| crystal | symmetry | system | method | result | experiment |
|---|---|---|---|---|---|
| Ne | Im-3m | - | revPBE0 | calculated smallest direct gap 15.78 eV | Ne (solid, Fm-3m): band gap = 21.4 eV (between occupied and unoccupied single-particle bands) |
| InS | Pnnm | +1.5% shear strain between [010] and [001] | mBEEF | calculated smallest direct gap 2.134 eV | unstrained InS (orthorhombic, Pnnm): smallest direct gap = 2.58 eV (single crystal, 10 K, optical absorption) |
| monoclinic ordered GeTe0.5S1.5 | C2, monoclinic | - | HSEsol | calculated smallest direct gap 2.674 eV; median energy of the optical transitions 5.965 eV | - |
| orthorhombic silicon carbide (SiC) | I212121, orthorhombic | (001) biaxial strain, ε = -1% | HSE06 hybrid DFT | calculated smallest direct gap 0.164 eV | unstrained SiC (3C, F-43m): smallest direct gap = 6.0 eV (298 K) |